{"compound": "hexagonal Y₃Ni₂PdIn₃", "space_group": "P-62m", "method": "DFT-r2SCAN", "remark": "metallic, and in good metals electrons carry most of the heat", "bulk over shear modulus": 2.72, "longitudinal sound speed [km/s]": 4.33, "transverse sound speed [km/s]": 2.15, "mean sound speed [km/s]": 2.41, "Debye temperature [K]": 262, "minimum lattice thermal conductivity [W/(m K)]": 0.64}
{"compound": "orthorhombic Mo₂IrPt", "space_group": "Pmm2", "method": "DFT-r2SCAN", "remark": "metallic, and in good metals electrons carry most of the heat", "bulk over shear modulus": 1.76, "longitudinal sound speed [km/s]": 5.87, "transverse sound speed [km/s]": 3.34, "mean sound speed [km/s]": 3.71, "Debye temperature [K]": 449, "minimum lattice thermal conductivity [W/(m K)]": 1.2}
{"compound": "monoclinic MgCu₂Au₈", "space_group": "C2/m", "method": "DFT-r2SCAN", "remark": "metallic, and in good metals electrons carry most of the heat", "bulk over shear modulus": 5.06, "longitudinal sound speed [km/s]": 3.37, "transverse sound speed [km/s]": 1.33, "mean sound speed [km/s]": 1.51, "Debye temperature [K]": 177, "minimum lattice thermal conductivity [W/(m K)]": 0.52}
{"compound": "Rh4PdGa3", "space_group": "P4/mmm", "method": "DFT-r2SCAN", "remark": "metallic, and in good metals electrons carry most of the heat", "bulk over shear modulus": 3.01, "longitudinal sound speed [km/s]": 5.28, "transverse sound speed [km/s]": 2.53, "mean sound speed [km/s]": 2.85, "Debye temperature [K]": 353, "minimum lattice thermal conductivity [W/(m K)]": 1.0}
{"compound": "rhombohedral La₄Ir₂Ag", "space_group": "R-3m", "method": "r2SCAN+rVV10", "remark": "metallic, and in good metals electrons carry most of the heat", "bulk over shear modulus": 2.26, "longitudinal sound speed [km/s]": 2.60, "transverse sound speed [km/s]": 1.37, "mean sound speed [km/s]": 1.53, "Debye temperature [K]": 146, "minimum lattice thermal conductivity [W/(m K)]": 0.30}
{"compound": "monoclinic SRO", "space_group": "P2₁/m", "method": "DFT-r2SCAN", "bulk over shear modulus": 2.21, "longitudinal sound speed [km/s]": 6.01, "transverse sound speed [km/s]": 3.20, "mean sound speed [km/s]": 3.57, "Debye temperature [K]": 451, "minimum lattice thermal conductivity [W/(m K)]": 1.2, "measured": "SrRuO3 (Pnma): longitudinal speed of sound = 6.312 km/s (polycrystal, 295 K, experimental column of Table IV), transverse speed of sound = 3.083 km/s (polycrystal, 295 K, experimental column of Table IV), Debye temperature = 413 K (polycrystal, calorimetric, T^3 term of the low-temperature specific heat)"}
{"compound": "tetragonal YPt₂Au", "space_group": "P4/mmm", "method": "DFT-r2SCAN", "remark": "metallic, and in good metals electrons carry most of the heat", "bulk over shear modulus": 3.07, "longitudinal sound speed [km/s]": 3.88, "transverse sound speed [km/s]": 1.85, "mean sound speed [km/s]": 2.08, "Debye temperature [K]": 237, "minimum lattice thermal conductivity [W/(m K)]": 0.62}
{"compound": "tetragonal ordered Ba₀.₅Sr₀.₅O", "space_group": "P4/mmm", "method": "DFT-r2SCAN", "bulk over shear modulus": 1.82, "longitudinal sound speed [km/s]": 5.11, "transverse sound speed [km/s]": 2.88, "mean sound speed [km/s]": 3.20, "Debye temperature [K]": 355, "minimum lattice thermal conductivity [W/(m K)]": 0.84}
{"compound": "tetragonal Sc₂CuGa₈", "space_group": "P4/mmm", "method": "DFT-r2SCAN", "remark": "metallic, and in good metals electrons carry most of the heat", "bulk over shear modulus": 2.31, "longitudinal sound speed [km/s]": 4.57, "transverse sound speed [km/s]": 2.40, "mean sound speed [km/s]": 2.68, "Debye temperature [K]": 312, "minimum lattice thermal conductivity [W/(m K)]": 0.80}
{"compound": "triclinic Zr₇O₈N₄", "space_group": "P-1", "method": "DFT-r2SCAN", "bulk over shear modulus": 2.05, "longitudinal sound speed [km/s]": 7.25, "transverse sound speed [km/s]": 3.94, "mean sound speed [km/s]": 4.39, "Debye temperature [K]": 567, "minimum lattice thermal conductivity [W/(m K)]": 1.6}
{"compound": "rhombohedral YAg₃Te₃", "space_group": "R-3", "method": "r2SCAN+rVV10", "bulk over shear modulus": 2.41, "longitudinal sound speed [km/s]": 3.09, "transverse sound speed [km/s]": 1.60, "mean sound speed [km/s]": 1.79, "Debye temperature [K]": 177, "minimum lattice thermal conductivity [W/(m K)]": 0.39}
{"compound": "ZrTaW4", "space_group": "F-43m", "method": "DFT-r2SCAN", "remark": "metallic, and in good metals electrons carry most of the heat", "bulk over shear modulus": 2.42, "longitudinal sound speed [km/s]": 4.96, "transverse sound speed [km/s]": 2.56, "mean sound speed [km/s]": 2.87, "Debye temperature [K]": 327, "minimum lattice thermal conductivity [W/(m K)]": 0.82}
{"compound": "cubic PdSi₆₄", "space_group": "P-43m", "method": "DFT-r2SCAN", "bulk over shear modulus": 1.53, "longitudinal sound speed [km/s]": 8.64, "transverse sound speed [km/s]": 5.11, "mean sound speed [km/s]": 5.66, "Debye temperature [K]": 621, "minimum lattice thermal conductivity [W/(m K)]": 1.4}
{"compound": "LaCo5P3", "space_group": "Cmcm", "method": "DFT-r2SCAN", "remark": "metallic, and in good metals electrons carry most of the heat", "bulk over shear modulus": 1.86, "longitudinal sound speed [km/s]": 6.37, "transverse sound speed [km/s]": 3.57, "mean sound speed [km/s]": 3.97, "Debye temperature [K]": 502, "minimum lattice thermal conductivity [W/(m K)]": 1.4}
{"compound": "monoclinic C₃H₆Cl₄CuN₂O", "space_group": "P2₁/c", "method": "r2SCAN+rVV10", "bulk over shear modulus": 2.73, "longitudinal sound speed [km/s]": 3.50, "transverse sound speed [km/s]": 1.73, "mean sound speed [km/s]": 1.95, "Debye temperature [K]": 247, "minimum lattice thermal conductivity [W/(m K)]": 0.71}
{"compound": "rhombohedral cadmium(II) sulfide", "space_group": "R3m", "method": "r2SCAN+rVV10", "bulk over shear modulus": 3.96, "longitudinal sound speed [km/s]": 4.19, "transverse sound speed [km/s]": 1.82, "mean sound speed [km/s]": 2.06, "Debye temperature [K]": 209, "minimum lattice thermal conductivity [W/(m K)]": 0.51, "measured": "CdS (P63mc): longitudinal speed of sound = 4.5 km/s (300 K), Debye temperature = 219 K; CdS (hexagonal, point group 6mm, P63mc): transverse speed of sound = 1800 m/s, or 1.8 km/s (single crystal, shear mode)"}